formula, space group, system, theory, remark, result, expt.
alpha-molybdenum(VI) oxide, Pnma, -0.8% biaxial strain parallel to (100), HSE06, -, calculated band-gap energy 3.08 eV, "unstrained MoO3 (Pnma): band gap = 2.8 eV (powder, diffuse reflectance)"
Ag2LiSbSe4, P-42m, -, PET-OMat-S (machine-learned potential), -, "elastic modulus C44 3.56 GPa; Hill-averaged Poisson ratio 0.286; speed of sound (longitudinal, polycrystalline) 2.058 km/s; polycrystalline shear wave velocity 1.126 km/s; Debye temperature (elastic) 113.9 K", -
cesium rubidium protactinium selenide Cs2RbPaSe4, P2/m, at T = 300 K, r²SCAN+rVV10, -, cubic-to-harmonic force ratio in percent at classical thermal displacements 23; percent of heat-carrying phonon scattering due to four-phonon processes 21; coherence contribution to lattice thermal conductivity in percent 15, -
Ti4ZnInO2, P-6m2, -1.2% biaxial strain in the (10-10) plane, r²SCAN+D3(BJ)-ATM+SOC, -, mean atomic volume 13.2 A^3/atom, -
P63/mmc Hf(0001) on Pm-3m RuAl(111), -, -, r²SCAN+rVV10, -, interface separation energy 5.69 J/m2; closest atomic contact across the interface 2.34 Å; contact potential across the interface 0.11 eV, -
UW4C4, P4/m, -, r2SCAN, -, U 6d PDOS at EF (states/eV/U atom) 0.14; U 5f PDOS at EF (states/eV/U atom) 1.18; W 5d PDOS at EF (states/eV/W atom) 0.54; C 2p PDOS at EF (states/eV/C atom) 0.14, -
inverse spinel cobalt gallate, Imma, -, vdW-DF-cx, -, calculated band-gap energy 0.00 eV, "CoGa2O4 (spinel, Fd-3m): optical gap = 3.55 eV (single crystal, pseudo-direct, optical absorption)"
Ba-Pd-Pt-In compound BaPdPt2In4, R-3m, -, r2SCAN, -, "Ba 5p PDOS per atom integrated over occupied states 5.9; barium 5p band centre (filled states only, Fermi level at zero) -14.02 eV; Pd 4d PDOS per atom integrated over occupied states 9.4; palladium 4d band centre (filled states only, Fermi level at zero) -3.27 eV; Pt 5d PDOS per atom integrated over occupied states 9.1; platinum 5d band centre (filled states only, Fermi level at zero) -3.22 eV", -
cobalt indium tin selenide CoIn31Sn16Se16, P2, -, r²SCAN+rVV10, -, maximum local magnetic moment 1.97 μ_B; magnetization 0.00 T; ferromagnetic stabilization energy relative to the lowest competing magnetic order -2 meV per magnetic atom, -
CuC2NH2Br, P-1, -, r²SCAN+rVV10, -, stiffness coefficient c11 34.0 GPa; stiffness coefficient c12 13.5 GPa; stiffness coefficient c13 14.0 GPa; stiffness coefficient c22 20.4 GPa; stiffness coefficient c23 19.0 GPa; stiffness coefficient c33 44.0 GPa, -
nickel iridium boride NiIrB, Fdd2, -, r2SCAN, -, stiffness coefficient c11 387 GPa; stiffness coefficient c12 142 GPa; stiffness coefficient c13 226 GPa; stiffness coefficient c22 316 GPa; stiffness coefficient c23 161 GPa; stiffness coefficient c33 387 GPa, -
Ag2InGaSe4, I-4, -, PBEsol, -, "lowest zone-center optical phonon frequency (negative if imaginary) 25.20 cm⁻¹; lattice thermal conductivity at 300 K, averaged over x, y and z 1.196 W m⁻¹ K⁻¹; κ_lat ⊥ c at 300 K 1.239 W m⁻¹ K⁻¹; c-axis phonon thermal conductivity κph at T = 300 K 1.110 W m⁻¹ K⁻¹; directionally averaged lattice thermal conductivity at 300 K without isotope scattering 1.199 W m⁻¹ K⁻¹", -
Sc12Cu6Ga, Im-3, -, r2SCAN, -, Cu quadrupolar coupling magnitude 40.8 MHz; Cu NQR frequency ν_NQR (highest line) 23.4 MHz; gallium electric field gradient (Vzz) 0.00 ×10²¹ V/m², -
Y4CTe2S, P2/m, -, r2SCAN, -, Y 4d PDOS at EF (states/eV/Y atom) 0.55; C 2p PDOS at EF (states/eV/C atom) 0.079; Te 5s PDOS at EF (states/eV/Te atom) 0.004; Te 5p PDOS at EF (states/eV/Te atom) 0.085; S 3p PDOS at EF (states/eV/S atom) 0.040, -
zirconium cobalt carbide Zr2Co6C, Fm-3m, -, r2SCAN, -, net magnetic moment μ 0.22 μ_B/atom, -
Sc2AlSi2, P4/mbm, (201) surface, r2SCAN, -, surface formation energy 1.37 J/m2, -
beta-lead(II) oxide, Pbcm, point defect N_O, r²SCAN+rVV10 with HSE06 band edges, -, "zero-phonon line energy E_ZPL for capture of an electron by the defect with charge 0 1.82 eV; dFC (electron capture, initial charge state 0) 0.43 eV; avg. phonon energy (e⁻ capture at q = 0) 35 meV; Eem (radiative e⁻ capture, initial charge 0) 1.40 eV", -
barium cobalt oxide BaCoO2, Cmmm, -, r²SCAN+U, -, modulus of rigidity 58 GPa; E-modulus 147 GPa, -
platinum diselenide (PtSe2), R-3m, -, r²SCAN+SOC, "The undoped crystal's own electrons and holes change the coefficient by 10 μV/K or more up to 10¹⁹ per cm³ at 300 K, up to 10²⁰ at 600 K and up to 10²⁰ at 900 K, and the second set's often at heavier doping and lower temperature too. Those values, of which some even have their sign reversed, hang on the gap, and on giving electrons and holes the same relaxation time. r2SCAN usually makes a gap too narrow. HSE06 gives these bands a gap of 0.46 eV", intrinsic thermopower at 300 K with a scattering rate proportional to the density of states -94 μV/K; intrinsic thermopower at 600 K with a scattering rate proportional to the density of states -22 μV/K, -
calcium lanthanum antimonide CaLa2Sb2, I4/mmm, -, r²SCAN+rVV10, -, "width of the spectral range with hyperbolic behavior 0.00 eV; chroma C* 10; lightness index L* 65.6; a* (+ red, − green) -4; CIELAB b* -9; smallest principal value of ħω_p 0.69 eV", -
barium strontium oxide Ba3Sr4O7, Immm, "(011) surface, terminated by half a plane of Ba, with O, Ba, O and Sr beneath, from the bulk band edges", HSE06, -, conduction band minimum below the vacuum level -0.25 eV, -
Re (0001) contact to 1L ZrS2, -, -, r²SCAN+rVV10, -, rigid work of separation 1.68 J/m2; monolayer–substrate separation 2.16 Å; contact work function 4.98 eV, -
Pb4SiC5, R3m, -, rev-vdW-DF2, -, formation energy 1.58 eV per atom, -
MnTiO3, R-3c, -, r²SCAN+U, -, energy above the hull (EAH) 75 meV/atom; crystallographic density Dx 4.73 g/cm³, MnTiO3 (R-3): density = 4.579 g/cm³ (X-ray density)
BiSeO, I4/mmm, at 4 GPa, PBEsol, without LO-TO splitting, ω_max(Γ) 407 cm⁻¹, -
La-Mg-Cu compound LaMgCu4, F-43m, -, r2SCAN, -, Bader partial charge averaged over La sites 1.22 e; Bader partial charge averaged over Mg sites 1.47 e; Bader partial charge averaged over Cu sites -0.67 e, -
Rb3SbSe4, Pnma, -, r²SCAN+rVV10, -, valence-band separation Ev1 − Ev2 0.00 eV, -
calcium rhodium iridium nitride Ca2RhIrN2, Pmmm, -, r2SCAN, -, incompressibility 109 GPa, -
copper chromium fluoride Cu2CrF6, Pnnm, -, r²SCAN+U, -, copper electric field gradient (Vzz) -11.0 ×10²¹ V/m²; asymmetry parameter of the electric field gradient at Cu 0.07; Cu quadrupolar coupling magnitude 58.3 MHz; Cu NQR frequency ν_NQR (highest line) 29.1 MHz; chromium electric field gradient (Vzz) 1.60 ×10²¹ V/m²; asymmetry parameter of the electric field gradient at Cr 0.23, -
aluminum monoxycarbide (Al2CO), R-3m, -, HSE06+SOC, -, Seebeck coefficient at zero doping and T = 900 K -494 μV/K, -
Na-Li-Bi compound NaLiBi, P-62m, -, r²SCAN+rVV10, -, modulus of rigidity 19 GPa; E-modulus 47 GPa, -
Mn2Pt9Sn, P4/mmm, -, r2SCAN, -, magnetization 0.60 T; Fermi-level spin polarization 18 %, -